DFT results

We ran DFT-PBEsol on orthorhombic Sc₂HfTe₄ in Cmmm (+1% equibiaxial strain in (001)) and found that its lowest zone-center optical phonon frequency (negative if imaginary) is 22.55 1/cm.
When In2Ga3AlAs6 in P2 is calculated with DFT-PBEsol, the atomic volume is 24.5 Å3/atom.
We ran DFT-r2SCAN on orthorhombic CaZrO3 in Pnma and found that its EPC constant λ at an n-type doping level of 0.05 electrons/atom (r2SCAN) is 0.41, its ω_log (r2SCAN, electron doping of 0.05 e/atom) is 26.4 meV, its r2SCAN superconducting transition temperature from anisotropic theory with 0.05 added electrons per atom is 1.4 K and its r2SCAN superconducting transition temperature at a doping of 0.05 electrons per atom is 1.2 K.
We ran DFT-r2SCAN on tetragonal Fe₂NiP in I-4 and found that its N(E_F) is 0.50 per eV per atom.
When orthorhombic ScZrCo₂ in Cmmm is calculated with DFT-HSE06, the calculated bandgap is 0.00 eV.
We ran DFT-r2SCAN on a (0001) slab of rhombohedral Ca₃Cu₂Al₇ in R-3m (terminated by Al over Ca) and found that its work function φ is 3.72 eV.
We ran DFT-r2SCAN on Ca2PdO4 in Pbam and found that its electron effective mass along [001] is 0.93 m0, its m_e* along a is 1.5 m0 and its m_e*[010] is 3.4 m0.
We ran PET-OMat-S (machine-learned potential) on MnFe2 in Cmcm (+1.2% biaxial strain in the (100) plane) and found that its lowest zone-center optical phonon frequency (negative if imaginary) is 139.3 1/cm.
We ran DFT-r2SCAN on monoclinic BaHfGe₂O₇ in C2 and found that its maximum Pockels coefficient r_max is 2.63 pm/V, its maximum electro-optic figure of merit n³r is 16.7 pm/V and its largest n³r divided by the dielectric constant along the field is 1.50 pm/V.
When rhombohedral AlB₄N₄P in R3m is calculated with mBEEF (remark: doubtful: it includes the strain energy of another functional's geometry), the ΔE_f is -0.74 eV atom⁻¹.
When triclinic LaSeO₃F in P-1 (-3% [001] uniaxial strain) is calculated with DFT-r2SCAN, the lattice parameter a is 4.595 Å, the lattice parameter b is 6.783 Å, the volumetric mass density is 4.285 g/cc, the avg. NN distance r_NN is 1.910 Å, the smallest first-neighbour distance of fluorine is 2.334 Å and the longest F bond length in the first coordination shell is 2.339 Å.
We ran DFT-HSE06 on monoclinic BaFe₂S₃ in Pm and found that its calculated direct band gap is 2.15 eV.
When NiAu4Zn3 in P4/mmm is calculated with DFT-r2SCAN, the ε_2 at 0.5 eV excluding the intraband (Drude) term is 99, the ε_2 at 0.75 eV excluding the intraband (Drude) term is 44, the ε_2 at 1 eV excluding the intraband (Drude) term is 28, the ε_2 at 1.25 eV excluding the intraband (Drude) term is 23, the ε_2 at 1.5 eV excluding the intraband (Drude) term is 20 and the ε_2 at 2 eV excluding the intraband (Drude) term is 13.
We ran DFT-r2SCAN on trigonal FeAuSn₂ in P-3m1 and found that its R at λ = 450 nm is 63 %, its R at λ = 550 nm is 63 %, its R at λ = 633 nm is 64 % and its R at λ = 650 nm is 64 %.
When Zr5Mn4Rh in P4/mmm is calculated with DFT-r2SCAN, the N(E_F) is 0.92 per eV per atom.
When the (110) surface of Cs2RbAsF6 in Fm-3m (6.6 Å film) is calculated with HISS+SOC, the E_vac − E_VBM is 6.62 eV.
When conduction electrons in monoclinic Cu₂Al₂Te₃S in C2 is calculated with HSE06 with spin–orbit coupling, the thermoelectric power (TEP) at 300 K with doping of 1e+18 per cubic centimetre is -316 uV/K, the thermoelectric power (TEP) at 300 K with doping of 1e+19 per cubic centimetre is -139 uV/K and the thermoelectric power (TEP) at 300 K with doping of 1e+20 per cubic centimetre is -55 uV/K.
We ran DFT-r2SCAN on orthorhombic CaMg₂AsP in Pnma and found that its volumetric mass density is 2.83 g/cc, its energy relative to the most stable decomposition products is 150 meV/atom and its E_coh is 3.35 eV atom⁻¹.
When NaBi2RhO6 in R3 is calculated with DFT-HSE06, the calculated bandgap is 1.12 eV.
We ran r2SCAN+rVV10 on a (100) slab of orthorhombic Ga₂SbAs in Pna2₁ (remark: on (100), O next to Ga, H to Sb) and found that its ΔE‡(H₂O* dissociation, this run's XC functional) is 0.72 eV, its energy of the H₂O splitting transition state in the functional used for this attempt is -0.02 eV and its dissociative chemisorption energy of H₂O with neighbouring fragments, using the run's exchange-correlation functional is -0.43 eV.
When skippenite (Bi₂TeSe₂) in R-3m is calculated with r2SCAN+rVV10, the volumetric mass density is 7.53 g/cc, the energy relative to the most stable decomposition products is 40 meV/atom and the E_coh is 2.93 eV atom⁻¹. Measurements on Bi2TeSe2 (R-3m) find a density of 7.94 g/cm³ (tetradymite structure, from X-ray cell).
When orthorhombic FeRh₅Ir₆ in Immm is calculated with DFT-r2SCAN, the Fe 3d projected DOS at the Fermi level (states/eV per Fe atom) is 0.58, the Rh 4d projected DOS at the Fermi level (states/eV per Rh atom) is 1.09 and the Ir 5d projected DOS at the Fermi level (states/eV per Ir atom) is 0.95.
When a F dopant on an O site in rhombohedral CaMgZr₁₂O₂₆ in R-3 is calculated with the study of a defect in HSE06 (with r2SCAN+rVV10's lattice and size correction), the E_C − E_D of the dopant (HSE06) is 0.68 eV, the acceptor transition level of the defect above the valence band maximum (HSE06) is 4.79 eV and the distance of the deepest charge transition level from the closer band edge, calculated with HSE06 is 0.68 eV.
We ran DFT-r2SCAN on cubic TiCoZnAl in F-43m and found that its number of 3d electrons per titanium atom in filled states is 3.2, its titanium 3d band centre (filled states only, Fermi level at zero) is -2.06 eV, its number of 3d electrons per cobalt atom in filled states is 8.0, its cobalt 3d band centre (filled states only, Fermi level at zero) is -2.10 eV, its number of 3d electrons per zinc atom in filled states is 9.9 and its zinc 3d band centre (filled states only, Fermi level at zero) is -8.04 eV.
We ran r2SCAN+rVV10 on Rb3SF in P4/mbm and found that its EFG V_zz (S) is 2.14 ×10²¹ V/m², its EFG asymmetry (S) is 0.39, its absolute value of eQV_zz/h at the sulfur nucleus is 3.58 MHz, its highest ν_NQR(S) is 1.84 MHz, its EFG V_zz (F) is -0.25 ×10²¹ V/m² and its EFG asymmetry (F) is 0.00.
We ran DFT-r2SCAN on Rh5Be7 in Immm and found that its mean Bader charge on rhodium atoms is -2.14 e and its mean Bader charge on beryllium atoms is 1.53 e.
We ran DFT-r2SCAN on orthorhombic Tb₂B₂C₃ in Cmmm and found that its ε_2 at 3 eV excluding the intraband (Drude) term is 12 and its ε_2 at 5 eV excluding the intraband (Drude) term is 6.1.
We ran DFT-r2SCAN on hexagonal Sc₃CoGa₃Sn₂ in P-62m and found that its EFG V_zz (Sn) is -13.9 ×10²¹ V/m² and its EFG asymmetry (Sn) is 0.00.
When Sc3CBi in Cmmm is calculated with DFT-r2SCAN, the Sc 3d projected DOS at the Fermi level (states/eV per Sc atom) is 0.72, the C 2p projected DOS at the Fermi level (states/eV per C atom) is 0.056, the Bi 6s projected DOS at the Fermi level (states/eV per Bi atom) is 0.012 and the Bi 6p projected DOS at the Fermi level (states/eV per Bi atom) is 0.074.
When PtSn4 in Ccce (+2.25% shear strain between [010] and [001]) is calculated with DFT-HSE06, the calculated bandgap is 0.00 eV. As measured, unstrained PtSn4 (orthorhombic PtSn4 type, Ccce) has a band gap of 0 eV (metallic, no gap).
When tetragonal Ga₂SiTe in I-42d (+1% [001] uniaxial strain) is calculated with DFT-PBEsol, the E_strained − E_unstrained is 0.507 meV/atom and the stress along the uniaxial loading direction (positive for tension) is 0.644 GPa.
When monoclinic Ga₂CrN₃ in C2/m is calculated with DFT-PBEsol (remark: doubtful: the gap is so narrow that the bands may be crossed or inverted), the calculated bandgap is 0.12 eV.